First-principles data

Crystal  Space group  measured  Theory  Remark  Result
PdP2  C2/c  density = 5.631 g/cm³ (NiP2 type, calculated from the unit cell)  DFT-r2SCAN  -  theoretical density 5.52 g cm⁻³; formation energy with respect to competing phases -166 meV atom⁻¹; cohesive energy (E_coh) 4.12 eV per atom
1T-iridium ditelluride  -  -  r²SCAN+rVV10, for the best-conducting or the mean polarisation  above a zero of ε1 at 1.93 eV that is too damped to count  lowest plasmon energy for the most conductive or the average polarisation 8.69 eV
Mg4Ir7As6  Im-3m  -  DFT-r2SCAN  -  theoretical density 11.76 g cm⁻³; formation energy with respect to competing phases 6 meV atom⁻¹; cohesive energy (E_coh) 4.85 eV per atom; DOS at the Fermi level 0.35 per eV per atom
RbMn2F6  Imma  -  r²SCAN+U  -  theoretical density 3.52 g cm⁻³; formation energy with respect to competing phases 25 meV atom⁻¹
BaHo2BeO5  P4/mbm  -  DFT-r2SCAN  4f moments left out  net magnetic moment μ 0.00 Bohr magnetons per atom
GaB3P4  P-43m  -  SCAN  doubtful: it includes the strain energy of another functional's geometry  ΔHf -0.27 eV per atom
FeV2O4  I41/amd  FeV2O4 (Fd-3m): volume = 10.79 Å³/atom (diffraction)  DFT-r2SCAN  -  average volume per atom 10.5 Å^3/atom
radium telluride  Fm-3m  -  DFT-r2SCAN  -  average volume per atom 48.0 Å^3/atom